Calculated properties

crystal, space group, system, theory, remark, volume [Å³/atom], experiment
Au6Sn5, No. 15, -, HSE06 hybrid DFT, -, 22.5, -
Cs4Ge3Si, No. 218, -, r2SCAN meta-GGA, -, 40.5, -
Sr6AsP2At3, No. 12, uniaxially strained by -2% along [100], r2SCAN meta-GGA, -, 36.2, -
MgZr4Zn, P4/mmm, -, r2SCAN meta-GGA, doubtful: it relaxed to a cell whose proportions differ from the given one's by over 8%, 21.9, -
Fe7Co8Sn, No. 221, -, r2SCAN meta-GGA, -, 11.9, -
Ir3Si2, P-3m1, -, DFT-LDA, -, 13.9, -
RbKF2, R-3m, -, DFT-LDA, -, 18.7, -
YMn2Ga4, No. 139, -, r2SCAN meta-GGA, -, 16.7, -
RbBaMnO4, No. 62, -, r²SCAN+U, -, 17.1, -
cubic cadmium fluoride, -, -, revTPSS, -, 13.3, volume = 13.03 Å³/atom (diffraction)
LaAl3C3, No. 194, -, r2SCAN meta-GGA, -, 13.4, -
ScIn3S6, No. 146, -, r²SCAN+rVV10, -, 21.8, -
C18H12P4, No. 2, 2 GPa, r²SCAN+D3(BJ), -, 10.8, -
Hg3MgS4, No. 215, -, r2SCAN meta-GGA, -, 25.1, -
Cd4TeS3, No. 215, -, r2SCAN meta-GGA, -, 27.6, -
Ca3TbTi4O12, No. 6, -, r²SCAN+U, -, 11.3, -
Nb3P2, No. 127, -, DFT (PBEsol), -, 15.1, -
Nb4MoSi3C8, No. 156, (0001)-plane biaxial strain: +1.6%, DFT (PBEsol), -, 12.7, -
BaAuInAl2, No. 107, -, r2SCAN meta-GGA, -, 24.5, -
ZrHf2CuN, No. 123, -, HSEsol+SOC, -, 16.4, -
Cr3Rh5, Amm2, -, r²SCAN+rVV10, -, 13.5, -
orthorhombic barium germanate, -, -, r²SCAN+rVV10, -, 16.7, -
LaNiMnGe2, F222, -, HSE06 hybrid DFT, doubtful, 18.6, -
ScTi3Fe8, No. 160, -, r2SCAN meta-GGA, -, 13.6, -
SrCu2Sn2, No. 12, -, r²SCAN+rVV10, -, 22.0, -
MgZn4SeTe4, No. 160, 2 GPa, DFT (PBEsol), -, 26.7, -
Ca4B2O6BrCl, No. 156, -, DFT (PBEsol), -, 15.3, -
K2HfTe3, No. 12, -, r²SCAN+rVV10, -, 34.4, -
PdGe3P4, No. 121, -, DFT (PBEsol), -, 20.0, -
Ga3AlN4, No. 6, -, r2SCAN meta-GGA, -, 11.1, -
TaHf3C4, No. 221, -, r2SCAN meta-GGA, -, 12.1, -
SnSi3, P-6m2, -, GFN1-xTB (tight binding), -, 24.2, -